DFT results

Tl₄CePm₃S₈ (R3̄m, No. 166) by r2SCAN+rVV10 → μ_Ce (excl. Pm 4f moments) 0.99 μ_B
SiP (I4mm) by HISS → atomic volume 15.6 Å3/atom [experiment: SiP (Cmc21): volume 20.64 Å³/atom (293 K, diffraction)]
HfNiCuSi2 (I-4m2) by PBEsol with spin–orbit coupling → ωp 4.4 eV, square root of the mean-square Fermi velocity 0.61 ×10⁶ m/s, total density of states at EF (spin up + spin down) 0.27 per eV per atom, λ 0.19, electron–phonon transport coupling constant λtr 0.20, median phonon energy weighted by α_tr²F(ω)/ω 17 meV
RuB₂(100)/PbF₂(111) stack by r2SCAN+rVV10 → shortest film–substrate distance 1.44 Å, dipole potential step across the interface 1.16 eV
chalcopyrite AgGaS₂ (I4̄2d, No. 122), uniaxial strain ∥ [110]: +1.2% by DFT-r2SCAN → frequency of the lowest Γ-point optical mode (negative values denote imaginary frequencies) 33.95 cm⁻¹
RhₓHf₁₋ₓSn (x = 0.75) (P2₁3, No. 198), statistically disordered mixed crystal by DFT-r2SCAN → heat of mixing 57.5 meV atom⁻¹, regular-solution interaction parameter 0.614 eV per shared site, D_calc 10.56 g/cm3, volume in excess of the Vegard's law prediction 3.2 %
rock-salt LaP by HSE06 with spin–orbit coupling → 300 K conductivity-to-relaxation-time ratio (undoped) 0.54 ×10¹⁸ per Ω m s, 600 K conductivity-to-relaxation-time ratio (undoped) 2.9 ×10¹⁸ per Ω m s, 900 K conductivity-to-relaxation-time ratio (undoped) 6.8 ×10¹⁸ per Ω m s
Tl₂AuTaS₄ (Fddd, No. 70) by r2SCAN+rVV10 → principal component of the electric field gradient at the thallium site -3.39 ×10²¹ V/m², quadrupole asymmetry parameter for thallium 0.98, principal component of the electric field gradient at the tantalum site -1.55 ×10²¹ V/m², Ta NQCC (absolute value) 119 MHz
Dy₂Ni₁₂P₇ (P6̄, No. 174) by DFT-r2SCAN → bulk resistivity times mean free path along the axis where the product is largest 59.7 ×10⁻¹⁶ Ω m²
CuRhTe₄ (P2/m, No. 10) by DFT-r2SCAN → heat of formation -0.26 eV atom⁻¹
HgCo(SCN)₄ (I4̄, No. 82) by DFT-HSE06 → electronic dielectric constant 3.56, refraction index 1.89, birefringence magnitude 0.218, sub-gap reflectivity R 0.094, αe 31.1 Å³ per formula unit
FeOsTe₄ (P2/m, No. 10) by DFT-r2SCAN → principal component of the electric field gradient at the iron site 1.82 ×10²¹ V/m², quadrupole asymmetry parameter for iron 0.58
BaZrI₆ (C2/m, No. 12) by r2SCAN+rVV10 → average Ba Bader charge 1.53 e, average Zr Bader charge 2.05 e, average I Bader charge -0.60 e
MgSnSe₂ (R3̄m, No. 166) by DFT-r2SCAN → bulk-to-shear modulus ratio 1.88, longitudinal wave speed cL 4.43 km s⁻¹, vt 2.47 km s⁻¹, Debye-averaged speed of sound 2.75 km s⁻¹, Debye characteristic temperature 283 K, lower limit of lattice thermal conductivity 0.62 W/m·K
C₂₀H₂₈Se₄ (P1̄, No. 2) by rVV10 → hole eff. mass (directional harmonic avg.) 1.159 m0
MoNF₃ (P1̄, No. 2) by r2SCAN+rVV10 → average Bader volume per Mo atom 9.6 Å^3, average Bader volume per N atom 16.1 Å^3, average Bader volume per F atom 15.3 Å^3